Formula; Symmetry; System; Theory; Remark; Calculated band gap [eV]; experiment
monoclinic N2S3Y4; C2/m; -; hybrid DFT (HSE06); -; 2.3; -
osarsite (OsAsS); P21/c; -; hybrid DFT (HSE06); -; 1.9; band gap = 1.3 eV (powder, 300 K, optical)
MnB4O7; Cmcm; -; hybrid DFT (HSE06); -; 6.6; -
TaRh6Ir; P4/mmm; -; DFT (r2SCAN); -; 0.0; -
CaMo0.5Fe0.5O3; Pnma; substitutionally disordered alloy; hybrid DFT (HSE06); -; 1.0; -
trigonal H2ISc; P-3m1; -; DFT (r2SCAN); -; 0.6; -
orthorhombic BiIn3Te4; Immm; -; r2SCAN+rVV10; -; 0.0; -
Mn2(AsO4)(OH); Pnnm; -; hybrid DFT (HSE06); -; 3.2; -
rhombohedral Al5W; R32; uniaxial [1-100] strain of +1.2%; HISS; -; 0.0; -
CaRu2GeP; I4mm; -; DFT (r2SCAN); -; 0.0; -
monoclinic Ge3Ru8Si9; C2; -; hybrid DFT (HSE06); doubtful: the cells may differ in a second way, such as a distortion that only some of them made, so their differences needn't come from the stated change; 1.0; -
PCl3; Pnma; -; hybrid DFT (HSE06); -; 4.9; -
hexagonal germanium dioxide; -; -; hybrid DFT (HSE06); -; 5.5; band gap = 6.6 eV (hexagonal, quartz type)
monoclinic AlGaS2; C2/c; -; hybrid DFT (HSE06); -; 2.3; -
monoclinic AuIrS2; P2/c; -; DFT (r2SCAN); -; 0.7; -
KTaN2; I-42d; -; LAK; -; 3.2; KTaN2 (Pbca): band gap = 2.5 eV (powder, diffuse reflectance)
triclinic C18H30O2; P-1; -; hybrid DFT (HSE06); -; 4.4; -
orthorhombic Se3Sr2Zn; Pnma; -; hybrid DFT (HSE06); -; 2.9; -
cubic Ba2O6PdTi; Fm-3m; -; hybrid DFT (HSE06); -; 2.1; -
rhombohedral Cd2Hg2MgSe5; R3m; -; LC-ωPBE; doubtful: differences from other cells or methods may come from unequal k-meshes, smearings or other settings; 6.3; -
monoclinic Mg3SSe2; Cc; -; GW (G0W0 from r2SCAN); -; 4.8; -
monoclinic AlMg; C2/m; keeping the MgGa lattice; TPSS; -; 0.0; unstrained AlMg (phase not stated): band gap = 0 eV (metallic, no gap)
trigonal Ga2STe; P-3m1; two-dimensional crystal, 4 ML; DFT (LDA); -; 0.6; -
tetragonal CuS2Sc; I-42d; -; r2SCAN+D3(BJ)-ATM; -; 1.3; CuS2Sc (P3m1): band gap = 1.8 eV (optical absorption)
rhombohedral Ga2N5Sc2Y; R3m; -; DFT (r2SCAN); -; 0.9; -
CsCl-type InRh; Pm-3m; +1.6% (110) biaxial strain, out-of-plane dimension fixed; hybrid DFT (HSE06); -; 0.0; -
BeSe; P63/mmc; -; hybrid DFT (HSE06); -; 1.1; BeSe (F-43m): band gap = 4.2 eV
orthorhombic AgLi3Se2; Ibam; -; hybrid DFT (HSE06); -; 3.1; -
monoclinic Ga4InSn2; C2/c; -; DFT (r2SCAN); -; 0.0; -
Be2GeO4; Pnma; -; DFT (r2SCAN); -; 4.8; -
trigonal Cl6NiNp; P-31m; -; hybrid DFT (HSE06); -; 3.4; -
V3WCo2Ge3; Amm2; -; hybrid DFT (HSE06); -; 0.0; -